* cubic KF [Fm-3m]: r2SCAN mean on site force constant (K) 51 N/m, mean on site force constant (F) 44 N/m
* rhombohedral La3Mn2Sb3O14 [R-3m]: r2SCAN+U hole mass (in the ab plane) 11 m_e, hole mass (along c) 4.1 m_e
* monoclinic C6H4CuN6O2 [P2_1/m]: r2SCAN+rVV10 elastic constant (C46) 0.8 GPa
* V2O5 [C2/m], at 300 K: r2SCAN+rVV10 frequency below which heat is carried (50%) 79 cm-1, frequency below which heat is carried (90%) 370 cm-1
* monoclinic Rb2BaUSe4 [P2/m]: r2SCAN+rVV10 energy above hull 11 meV/atom, cohesive energy 4.35 eV/atom, density 5.20 g/cm³, formation energy with spin-orbit coupling -1.766 eV/atom
* trigonal SnBi2O6 [P-31m], at 7.5 GPa: PBEsol computed band gap 0.00 eV
* Sc3Sn [I4/mmm]: r2SCAN states at Fermi level with spin-orbit coupling 0.95 per eV per atom
* monoclinic Pd4Pt2Au3 [C2/m]: r2SCAN shear modulus 45.7 GPa, Young's modulus 127 GPa, Poisson ratio 0.39, density 16.4 g/cm³, hydrostatic bulk modulus 191 GPa, universal anisotropy index 1.7
* BiAuO3 [Pnma]: r2SCAN+rVV10 bulk modulus 67 GPa
* Ca5Rh2 [C2/c], (100) surface, ending in Ca over Rh: r2SCAN work function 2.68 eV
* trigonal RbKPb2As2 [P3m1]: r2SCAN+rVV10 energy above hull 0.0 meV/atom, cohesive energy 2.80 eV/atom, density 5.68 g/cm³, formation energy with spin-orbit coupling -0.442 eV/atom
* tetragonal MgCdPbHgSe4 [I-4], at 6 GPa: PBE0 computed band gap 2.32 eV
* Zn5Te4Se [Imm2]: a fit to the RPA's screening (on r2SCAN's bands) inverse range of the screening 1.18 Å⁻¹
* tetragonal HgCd(SeCN)4 [I-4]: r2SCAN volume 22.9 Å³ per atom [expt.: volume 21.87 Å³/atom (291 K, diffraction)]
* cubic Li3Tl [Fm-3m]: r2SCAN states at Fermi level with spin-orbit coupling 0.37 per eV per atom
* tetragonal Ce2WC2 [P4_2/mnm]: r2SCAN field gradient Vzz (W) -30.1 ×10²¹ V/m², field gradient's asymmetry (W) 0.26
* orthorhombic Sc2ZrCo [Cmcm]: r2SCAN quadrupole coupling size (Zr) 11.6 MHz, highest NQR line (Zr) 3.12 MHz, field gradient Vzz (Co) 7.00 ×10²¹ V/m², field gradient's asymmetry (Co) 0.95, quadrupole coupling size (Co) 71.1 MHz, highest NQR line (Co) 13.7 MHz
* rhombohedral Ca4PdAu2 [R-3m]: r2SCAN width of hyperbolic range 0.00 eV, mean interband ε2 from 800 to 2500 nm 42
* Ag3Hg2Cl8 [C2/m]: r2SCAN+rVV10 volume 25.0 Å³ per atom
* Nb3Al5 [P4/mmm], Ga substituting for Al (next to 6 Al and 6 Nb), 1 in 20: HSE06 substitution energy 0.12 eV
* quartz-type BPO4, at 600 K: r2SCAN frequency below which heat is carried in 100 nm grains (50%) 141 cm-1, frequency below which heat is carried in 100 nm grains (90%) 403 cm-1
* rhombohedral B5P2Bi2Sb [R3m], -1.2% biaxial strain in the (11-20) plane: HISS+SOC computed band gap 0.52 eV
* monoclinic RbLiWS4 [P2_1/m]: r2SCAN+rVV10 energy of formation -1.04 eV per atom
* tetragonal VSb2 [I4/mcm], -2% biaxial strain in the (110) plane: PET-OMat-S (machine-learned potential) (remark: without LO-TO splitting) top optical phonon 266 cm⁻¹
* Ti3AuZn2 [P4mm]: r2SCAN lowest optical phonon at the zone centre (negative if imaginary) 91.39 cm⁻¹
* fluorite calcium fluoride (110) grown on orthorhombic La3TaO7(001), coincidence cell 2: r2SCAN+rVV10 with HSE06 band edges valence offset (film less substrate) -3.32 eV, conduction offset (film less substrate) 1.24 eV
* YBi(PO4)2 [I-4m2]: r2SCAN energy above hull 22 meV/atom, cohesive energy 5.66 eV/atom, density 5.39 g/cm³, formation energy with spin-orbit coupling -2.623 eV/atom
* zinc-blende BP [F-43m]: r2SCAN shear modulus 174 GPa, Young's modulus 388 GPa [expt.: shear modulus 157 GPa (polycrystal, derived from nanoindentation modulus and X-ray bulk modulus), Young's modulus 324 GPa]
* Pnma CaZrO3(010) on Fm-3m BaTe(100): r2SCAN+rVV10 with HSE06 band edges valence offset (film less substrate) -2.28 eV, conduction offset (film less substrate) 1.31 eV
* AgPtInO4 [Imma]: r2SCAN gap slope with pressure 5.8 meV/GPa, computed gap slope with log volume -0.79 eV, computed least direct gap slope with log volume -1.07 eV, hydrostatic bulk modulus 137 GPa
* tetragonal La2GaNiB2N2 [P-4m2]: PBEsol resistivity at 300 K 22.3 μΩ cm
* monoclinic Mg2NiNb2O8 [C2/c]: HSE06 sizes of the largest moments within atomic spheres (Ni) 1.72 μB